Computed values

- W-ended tungsten carbide-structured WC(0001)–AgMg(110) interface: r²SCAN+rVV10 interfacial cleavage energy 3.06 J m⁻², min(W<sub>sep</sub>, 2γ_metal) 2.18 J m⁻², contact angle θ 0 °, equilibrium interface separation d<sub>eq</sub> 2.42 Å
- iridium nickel silicide (IrNi<sub>3</sub>Si<sub>4</sub>) (R3, no. 146), Co<sub>Ni</sub>, sublattice concentration 1/12: r²SCAN+rVV10 (remark: doubtful: it includes the strain energy of another functional's geometry) ΔE<sub>sub</sub> -0.30 eV
- ordered Cs<sub>0.5</sub>Na<sub>0.5</sub>AgCl<sub>2</sub> (I222, no. 23): r²SCAN+rVV10 effective mass of holes in the b direction 0.69 mₑ, hole effective mass along the a axis 0.88 mₑ, c-axis hole effective mass 1.4 mₑ
- rubidium barium vanadium sulfide (RbBaVS<sub>4</sub>) (P2<sub>1</sub>/m, no. 11): r²SCAN+rVV10 E_above_hull 0.0 meV atom⁻¹, cohesive energy of the solid 4.53 eV/atom, D<sub>calc</sub> 3.39 g/cm3
- U2Co2In (P4/mbm): r2SCAN shortest U–Co distance 2.69 Å, shortest Co–In distance 2.88 Å
- Co<sub>2</sub>Ir intermetallic (C2/m, no. 12): r2SCAN Ir local moment 0.57 μ_B
- LiInP2O7 (P21), at 300 K: r2SCAN cutoff frequency for 50% of the phonon heat transport 48 cm⁻¹, cutoff frequency for 90% of the phonon heat transport 133 cm⁻¹
- calcium iron iridium germanide (Ca<sub>2</sub>FeIr<sub>3</sub>Ge<sub>4</sub>) (P-4m2, no. 115): r2SCAN plasma energy 2.97 eV, v<sub>F</sub>,rms 3.55 ×10⁵ m/s, ρ<sub>0λ</sub> product 21.5 ×10⁻¹⁶ Ω m², minimum plasma frequency 1.45 eV, largest intraband plasma frequency 3.49 eV, resistivity scaling figure of merit ρλ for the best axis 15.9 ×10⁻¹⁶ Ω m²
- AlGeO<sub>3</sub> (P-31m, no. 162): r2SCAN aluminum phonon band centre 434 cm⁻¹, germanium phonon band centre 283 cm⁻¹, oxygen phonon band centre 520 cm⁻¹
- Au3InBi (P21/m): r2SCAN partial DOS of Au 5d states at E<sub>F</sub> per eV and Au atom 0.089, partial DOS of In 5s states at E<sub>F</sub> per eV and In atom 0.11, partial DOS of In 5p states at E<sub>F</sub> per eV and In atom 0.42, partial DOS of Bi 6s states at E<sub>F</sub> per eV and Bi atom 0.035, partial DOS of Bi 6p states at E<sub>F</sub> per eV and Bi atom 0.61
- bcc Ra(100)/triclinic HfZrO<sub>4</sub>(001) [baddeleyite (001)] stack: r²SCAN+rVV10 shortest film–substrate distance 2.65 Å, interfacial dipole shift -1.14 eV
- La<sub>2</sub>O<sub>2</sub>Te (I4/mmm, no. 139): r2SCAN cell parameter a 4.128 Å, unit-cell parameter c 13.15 Å, D<sub>calc</sub> 6.486 g/cm3, average nearest-neighbor distance 2.626 Å, average bond length from Te to its 22 closest atoms 3.875 Å [experiment: a = 4.119, c = 13.085 Å (powder X-ray diffraction)]
- Au<sub>2</sub>SnS<sub>2</sub>Se (Cmc2<sub>1</sub>, no. 36): PET-OMAD-S+D3(BJ) (machine-learned potential) atomic volume 22.8 A^3/atom
- Rh5CuIn6 (P-3m1): r²SCAN+rVV10 D<sub>calc</sub> 10.75 g/cm3, energy relative to competing phases 43 meV atom⁻¹, cohesive energy of the solid 4.50 eV/atom, DOS at E<sub>F</sub> 0.28 per eV per atom
- cubic ZrMo<sub>2</sub>(110)/fcc Cu(110) stack, lattice match 4: r²SCAN+rVV10 work of separation (WoS) 3.82 J m⁻², shortest film–substrate distance 2.38 Å, ΔΦ (ZrMo<sub>2</sub> relative to Cu) -0.660 eV
- CsBiP<sub>2</sub>S<sub>6</sub> (P2<sub>1</sub>, no. 4): r²SCAN+rVV10 shortest P–S distance 1.97 Å, shortest Bi–S distance 2.76 Å, shortest Cs–S distance 3.39 Å
- chalcopyrite BeSnAs2 (I-42d): r2SCAN (remark: signs depend on the cell's orientation) Pockels coefficient r<sub>63</sub> -1.37 pm/V, Pockels coefficient r<sub>41</sub> -0.81 pm/V
- ScPdCoGa intermetallic (F-43m, no. 216): r2SCAN (remark: not the ground state) lowest ω<sub>opt</sub>(Γ) (< 0 if imaginary) 154.0 cm⁻¹
- nickel chromium oxide (NiCr<sub>7</sub>O<sub>12</sub>) (R3c, no. 161): HSE06 maximum absolute site-projected moment within Cr spheres 2.44 μ_B, maximum absolute site-projected moment within Ni spheres 1.53 μ_B, maximum absolute site-projected moment within O spheres 0.23 μ_B
- tongbaite (Cr<sub>3</sub>C<sub>2</sub>): RPBE net magnetic moment μ 0.00 Bohr magnetons per atom
- L12 PdCu<sub>3</sub> (Pm-3m, no. 221), for T = 300 K: r2SCAN cutoff frequency for 50% of the phonon heat transport 96 cm⁻¹, cutoff frequency for 90% of the phonon heat transport 170 cm⁻¹
- barium strontium copper oxide (BaSrCuO<sub>3</sub>) (C2/m, no. 12), (1 0 0) facet, BaSrO<sub>2</sub> termination above Cu<sub>2</sub>O<sub>2</sub>: r2SCAN surface energy 0.56 J m⁻²
- mercury manganese gallium sulfide (HgMnGa<sub>4</sub>S<sub>8</sub>) (P-4, no. 81): r2SCAN principal component of the electric field gradient at the manganese site 2.47 ×10²¹ V/m², asymmetry parameter of the electric field gradient at Mn 0.00, Mn quadrupolar coupling magnitude 19.7 MHz, highest nuclear quadrupole resonance frequency of manganese 5.92 MHz
- PdCuAg2 (P4/mmm): r2SCAN R(450 nm) 50 %, R(550 nm) 58 %, R(633 nm) 64 %, R(650 nm) 65 %
- potassium protactinium neptunium nitride (K<sub>3</sub>Pa<sub>2</sub>NpN<sub>6</sub>) (C2/m, no. 12): r²SCAN shifted to the HSE06 gap refractive index (589 nm, nearly ⊥ ab plane) 2.10, n (λ = 589 nm, E at 4° to a) 2.50, refractive index n<sub>b</sub> at 589 nm 2.60
- MgHTe (C2/m): r²SCAN+rVV10 hole density-of-states effective mass 6.0 mₑ, N<sub>V</sub> (300 K) 3.7e+20 cm^-3, energy offset between the first and second valence bands 0.05 eV
- Eu<sub>3</sub>TaAs<sub>3</sub>O (Pnma, no. 62): r²SCAN+rVV10 absolute value of the spin moment μ<sub>S</sub> at the Eu site (SOC included) 6.57 μ_B, total spin magnetic moment with spin-orbit coupling 20.91 μB per formula unit
- cobalt chromium oxide (Co<sub>2</sub>CrO<sub>5</sub>) (C2/c, no. 15): r²SCAN+U net magnetic moment μ 0.00 Bohr magnetons per atom
- manganese gallium vanadium oxide (MnGaV<sub>2</sub>O<sub>8</sub>) (P-1, no. 2): r²SCAN+U lowest optical phonon frequency at Γ 92 cm⁻¹
- CdMgTe (Cd fraction 0.625)/CdTe heterojunction on CdTe(001): HSE06 + SOC conduction band offset E<sub>c</sub>(CdTe) − E<sub>c</sub>(Cd<sub>0.625</sub>Mg<sub>0.375</sub>Te) -0.338 eV, valence band offset E<sub>v</sub>(Cd<sub>0.625</sub>Mg<sub>0.375</sub>Te) − E<sub>v</sub>(CdTe) -0.227 eV, calculated band gap of Cd<sub>0.625</sub>Mg<sub>0.375</sub>Te 1.83 eV, calculated band gap of CdTe 1.27 eV
- Sr2TeCl2 (P-3m1): r²SCAN+rVV10 r2SCAN phonon thermal conductivity in the a direction at 300 K from Boltzmann transport theory 2.77 W m-1 K-1, b-axis κ<sub>l</sub> at T = 300 K obtained by solving the BTE with the r²SCAN functional 2.77 W m-1 K-1, c-axis lattice thermal conductivity at 300 K from the Boltzmann transport equation with r2SCAN 3.12 W m-1 K-1, Λ at κ<sub>cum</sub>/κ<sub>L</sub> = 0.5 (r2SCAN phonon BTE, 300 K) 15.5 nm, isotope-pure κ<sub>ph</sub> at T = 300 K, averaged over directions (BTE, r2SCAN) 2.92 W m-1 K-1, four-phonon contribution to the total scattering rate of heat-carrying phonons at 300 K (BTE, r2SCAN) 9.6 %
- magnesium gallium tin sulfide (MgGaSnS<sub>4</sub>) (Imma, no. 74): r2SCAN shortest Ga–S distance 2.30 Å, shortest Mg–S distance 2.59 Å, shortest Sn–S distance 2.66 Å